Calculated properties

Compound & Space group & System & measured & Functional & Remark & Result \\
\hline
C8H18N2S & P-1 & - & - & r2SCAN+rVV10 & - & C 2p orbital occupancy per atom 3.1; VBM-referenced center of mass of the occupied C 2p partial DOS -4.20 eV; H 1s orbital occupancy per atom 0.7; VBM-referenced center of mass of the occupied H 1s partial DOS -4.43 eV; N 2p orbital occupancy per atom 3.8; VBM-referenced center of mass of the occupied N 2p partial DOS -2.62 eV \\
Zr$_{3}$Pt$_{3}$ZnIn$_{2}$ & Amm2, #38 & - & - & DFT (r2SCAN) & - & density of states at the Fermi energy including spin-orbit interaction 0.29 per eV per atom \\
CaYAgTe$_{2}$Se & Cmcm, #63 & - & - & r2SCAN+rVV10 & - & K/G 2.06; longitudinal speed of sound 3.73 km s⁻¹; transverse acoustic velocity 2.03 km s⁻¹; Debye sound velocity v$_{D}$ 2.26 km s⁻¹; T$_{Debye}$ 224 K; minimum lattice thermal conductivity κ$_{min}$ 0.48 W/(m K) \\
Mg$_{2}$AuZn$_{3}$ & Fmmm, #69 & - & - & DFT (r2SCAN) & - & wavelength of the reflectance dip 620 nm; R$_{min}$ at the reflectivity dip 65 % \\
ScBC & P6$_{3}$/mmc, #194 & - & - & DFT (r2SCAN) & - & volume 9 Å³ per atom \\
BiCuW$_{2}$O$_{8}$ & P$\bar{1}$, #2 & Mg substitutional on Cu & - & r2SCAN with HSE06 band edges & further charges may be stable & zero-phonon line for hole capture in charge state 0 1.82 eV; lattice reorganization energy λ (h⁺ capture, initial q = 0) 0.69 eV; mean phonon energy E$_{ph}$ for capture of a hole by the 0 charge state 68 meV; lower-bound Huang-Rhys factor for capture of a hole by the defect with charge 0 10.1; classical activation energy for non-radiative capture of a hole by the defect with charge 0 0.47 eV; photoluminescence peak energy for radiative recombination of a valence-band hole with the defect in charge state 0 1.14 eV \\
TiS$_{2}$O$_{6}$ & P$\bar{3}$m1, #164 & - & - & HSE06+D3(BJ) & - & theoretical lowest direct bandgap 3.337 eV; median photon energy hν for optical transitions 6.356 eV \\
ZrFe$_{4}$Al & F$\bar{4}$3m, #216 & - & - & DFT (r2SCAN) & - & imaginary part of the relative permittivity at 633 nm 25 \\
ordered Cs$_{0.5}$K$_{0.5}$LaThTiO$_{6}$ & Pmma, #51 & - & - & DFT (r2SCAN) & - & net magnetic moment μ 0.0 Bohr magnetons per atom \\
C$_{18}$H$_{14}$N$_{4}$OS & P2$_{1}$, #4 & - & - & r2SCAN+rVV10 & - & theoretical bandgap 1.8 eV \\
Mg4ZrSnO8 & P2/m & - & - & SOGGA & - & average high-frequency dielectric constant 3.727; isotropically averaged refractive index n(λ → ∞) 1.931 \\
In$_{2}$Sn$_{2}$O$_{7}$ & Fd$\bar{3}$m, #227 & - & - & hybrid DFT (HSE06) & - & theoretical smallest direct gap 1.98 eV; theoretical band-gap energy (incl. SOC) 1.96 eV; theoretical minimum vertical band gap in the presence of SOC 1.96 eV \\
L10 PtHg & - & - & volume = 16.88 Å³/atom (diffraction) & DFT (r2SCAN) & - & volume 18 Å³ per atom \\
BaCa$_{2}$Pt & Cmcm, #63 & - & - & DFT (r2SCAN) & - & minimum Ca–Pt interatomic distance 3.01 angstrom; minimum Ba–Pt interatomic distance 3.19 angstrom \\
Hf3RhAu2Al3 & P-62m & - & - & DFT (r2SCAN) & - & interband contribution to ε$_{2}$ at 3 eV 17; interband contribution to ε$_{2}$ at 5 eV 9.7 \\
Co4Ni4Pt & I4/mmm & - & - & DFT (r2SCAN) & - & Co spin moment magnitude (with SOC) 2.02 Bohr magnetons; Ni spin moment magnitude (with SOC) 0.77 Bohr magnetons; Pt spin moment magnitude (with SOC) 0.35 Bohr magnetons; net spin magnetic moment including spin–orbit interaction 10.72 μB per formula unit \\
NbCr$_{2}$P & Cmcm, #63 & - & - & DFT (r2SCAN) & - & absolute value of the nuclear quadrupole coupling constant of chromium 4.49 MHz; highest NQR transition frequency for Cr 2.34 MHz; electric field gradient V$_{zz}$ at P 0.72 ×10²¹ V/m²; P-site field-gradient asymmetry parameter 0.99 \\
amorphous Si42Al34Sr24 oxide & - & - & - & r2SCAN+rVV10 & a learned potential made the glass & harmonic lattice specific heat C$_{V}$ at 100 K 0.249 J/(g K); harmonic lattice specific heat C$_{V}$ at 150 K 0.373 J/(g K); harmonic lattice specific heat C$_{V}$ at 200 K 0.475 J/(g K); harmonic lattice specific heat C$_{V}$ at 250 K 0.559 J/(g K); harmonic lattice specific heat C$_{V}$ at 300 K 0.627 J/(g K); harmonic lattice specific heat C$_{V}$ at 400 K 0.726 J/(g K) \\
K2MnInBr6 & P-1 & - & - & r2SCAN+U+rVV10 & - & In 5p orbital occupancy per atom 1.2; Br 4p orbital occupancy per atom 5.6; VBM-referenced center of mass of the occupied Br 4p partial DOS -2.92 eV \\
C10H8ClN3O2 & P-1 & - & - & hybrid DFT (HSE06) & - & theoretical bandgap 2.6 eV \\
Hf$_{3}$VN$_{4}$ & Pm$\bar{3}$m, #221 & - & - & SevenNet-l3i5 (machine-learned potential) & not the ground state & polycrystalline shear wave velocity 2.979 km s⁻¹; Θ$_{D}$ (elastic) 444.1 K \\
HfSiO$_{4}$ (hafnium silicate) & I4$_{1}$/amd, #141 & +1% biaxial strain parallel to (001) & unstrained HfSiO4 (I41/amd): volume = 10.73 Å³/atom (diffraction) & r2SCAN-L & - & volume 11 Å³ per atom \\
K$_{2}$CuCr$_{2}$O$_{8}$·2H$_{2}$O & P$\bar{1}$, #2 & - & - & r2SCAN+U & - & average atomic basin volume of potassium from Bader analysis 18.4 Å3; average atomic basin volume of copper from Bader analysis 9.4 Å3; average atomic basin volume of chromium from Bader analysis 7.3 Å3; average atomic basin volume of oxygen from Bader analysis 16.3 Å3; average atomic basin volume of hydrogen from Bader analysis 1.7 Å3 \\
Zr$_{4}$VC$_{4}$ & I4/m, #87 & - & - & PET-OMat-S (machine-learned potential) & - & lowest zone-center optical phonon frequency (negative if imaginary) 199.7 cm⁻¹ \\
In6P4AsSb & P3m1 & - & - & DFT (PBEsol) & - & formation enthalpy -0.1 eV atom⁻¹ \\
PrLuSe$_{3}$ & Cmcm, #63 & - & - & r2SCAN+rVV10 shifted to the HSE06 gap & 4f levels left out & theoretical absorption edge offset above E$_{g}$ 1.06 eV; direct absorption onset at α = 10 μm⁻¹ 2.92 eV; direct optical absorption coefficient α at λ = 589 nm 0.54 per μm; ideal solar cell efficiency for a 0.5 μm thick absorber with direct absorption only 9.1 % \\
Y$_{2}$Co$_{3}$Al$_{9}$ & Cmcm, #63 & - & - & DFT (r2SCAN) & without LO-TO splitting & highest optical phonon frequency at Γ 403 cm⁻¹ \\
K$_{3}$PtI & P$\bar{6}$m2, #187 & - & - & r2SCAN+rVV10 & - & volume 36 Å³ per atom \\
Sn3PS4Cl3 & R3 & - & - & r2SCAN+rVV10 & - & absolute value of the nuclear quadrupole coupling constant of chlorine 26.3 MHz; highest NQR transition frequency for Cl 13.3 MHz \\
FeMo2Se4 & P-1 & - & - & DFT (r2SCAN) & - & second-order elastic constant C$_{11}$ 129 GPa; second-order elastic constant C$_{12}$ 11.7 GPa; second-order elastic constant C$_{13}$ 8.5 GPa; second-order elastic constant C$_{22}$ 131 GPa; second-order elastic constant C$_{23}$ 8.6 GPa; second-order elastic constant C$_{33}$ 139 GPa \\
Y$_{2}$MnRh$_{3}$ & R$\bar{3}$m, #166 & - & - & DFT (r2SCAN) & - & Y 4d orbital occupancy per atom 2.1; DOS-weighted average of E − E$_{F}$ over occupied Y 4d states -2.38 eV; Mn 3d orbital occupancy per atom 5.5; DOS-weighted average of E − E$_{F}$ over occupied Mn 3d states -2.88 eV; Rh 4d orbital occupancy per atom 8.4; DOS-weighted average of E − E$_{F}$ over occupied Rh 4d states -2.47 eV \\
eta2-CuAl & - & - & - & DFT (r2SCAN) & - & width of the photon-energy interval showing hyperbolic behaviour 0.00 eV; C*$_{ab}$ 7; CIE L* 78; CIELAB a* -1; CIELAB yellow-blue coordinate b* -7; minimum ħω_p over polarizations 5.89 eV \\